CoPd5 (P-6m2); LDA; near-Fermi-level density of states (DOS, window half-width ≈ 0.2 eV) 1.502 states/eV per atom; spin polarization near the Fermi level -31.55 %; maximum spin magnetic moment on a single atom 1.998 Bohr magnetons; μ_orb of the most magnetic element 0.130 Bohr magnetons
IrPt2B2 (iridium platinum boride) (#12), (100) surface plane, 12.1 Å film; r²SCAN; near-Fermi-level density of states (DOS, window half-width ≈ 0.2 eV) 0.418 states/eV per atom
Au5Zn2Ga2 (C2/m), (110) surface, 7.8 Å film; HSEsol; near-Fermi-level density of states (DOS, window half-width ≈ 0.2 eV) 0.277 states/eV per atom
L12 titanium trialuminide; HSE06 (remark: doubtful: the k-mesh, or the interpolation on it, may be too coarse); near-Fermi-level density of states (DOS, window half-width ≈ 0.2 eV) 0.507 states/eV per atom; mean Fermi speed 5.712 10⁵ m/s
dicobalt boride (Co2B) (#140), at 5 GPa; PBEsol; near-Fermi-level density of states (DOS, window half-width ≈ 0.2 eV) 1.043 states/eV per atom; spin polarization near the Fermi level -48.45 %; maximum spin magnetic moment on a single atom 0.905 Bohr magnetons [expt.: Co2B (tetragonal CuAl2-type, I4/mcm) at ambient pressure: ordered moment 0.8 μB (for Co)]
GaAl4As3N2 (R3m); LDA; near-Fermi-level density of states (DOS, window half-width ≈ 0.2 eV) 0.097 states/eV per atom
HfNb3C4 (hafnium niobium carbide) (#221); HSE06; near-Fermi-level density of states (DOS, window half-width ≈ 0.2 eV) 0.298 states/eV per atom
Ru3CuAl4 intermetallic (#65); r²SCAN; near-Fermi-level density of states (DOS, window half-width ≈ 0.2 eV) 0.265 states/eV per atom
Ti3SbGa2N2 (P3m1); PBEsol; near-Fermi-level density of states (DOS, window half-width ≈ 0.2 eV) 0.527 states/eV per atom
Nb (Im-3m), -1% uniaxial strain along [001]; WC; near-Fermi-level density of states (DOS, window half-width ≈ 0.2 eV) 1.572 states/eV per atom; mean Fermi speed 5.446 10⁵ m/s
RhCo3P (Pm-3m); SCAN+rVV10; near-Fermi-level density of states (DOS, window half-width ≈ 0.2 eV) 1.338 states/eV per atom; spin polarization near the Fermi level -80.57 %; maximum spin magnetic moment on a single atom 1.631 Bohr magnetons
Y2FeO4 (yttrium iron oxide) (#139), at 6 GPa; r²SCAN; near-Fermi-level density of states (DOS, window half-width ≈ 0.2 eV) 0.267 states/eV per atom; spin polarization near the Fermi level -37.12 %; maximum spin magnetic moment on a single atom 2.705 Bohr magnetons
Ni4Zn intermetallic (#166), (10-11) surface plane, 8.6 Å film; r²SCAN; near-Fermi-level density of states (DOS, window half-width ≈ 0.2 eV) 0.918 states/eV per atom; spin polarization near the Fermi level -59.98 %; maximum spin magnetic moment on a single atom 0.915 Bohr magnetons
Ti2TaMn3 intermetallic (#123); WC; near-Fermi-level density of states (DOS, window half-width ≈ 0.2 eV) 0.862 states/eV per atom
TiAu2 intermetallic (#139), (101) surface plane, 15.8 Å film; PBEsol; near-Fermi-level density of states (DOS, window half-width ≈ 0.2 eV) 0.839 states/eV per atom; spin polarization near the Fermi level 16.70 %; maximum spin magnetic moment on a single atom 0.327 Bohr magnetons
AgZn5 intermetallic (#216); PBEsol; near-Fermi-level density of states (DOS, window half-width ≈ 0.2 eV) 0.295 states/eV per atom